Task: estimate the r2SCAN+rVV10 result for C12H8N4O14Pr2 (C2/c).
Answer: volume 11.7 Å³/atom
Experimentally, C12H8N4O14Pr2 (C2/c) has a volume of 12.00 Å³/atom (293 K, diffraction).

Q: What does r2SCAN+U give for Rb2CeMnO4 (P2/m)?
A: The volume is 16.6 Å³/atom.

Task: estimate the r2SCAN+U result for Sr2Cu(PO4)2 (C2/m).
Answer: volume 14.2 Å³/atom

Q: What does DFT-r2SCAN give for Al₂CS (P4̄m2)?
A: The volume is 15.2 Å³/atom.